{"compound": "CaNbO2N", "space_group": "I2_12_12_1", "method": "HSE06", "theoretical band gap [eV]": 1.76, "experimental value": "CaNbO2N (alloy, Pnma): band gap 2.0 eV"}
{"compound": "CsGa(SeO3)2", "space_group": "R-3m", "method": "HSE06", "theoretical band gap [eV]": 5.44}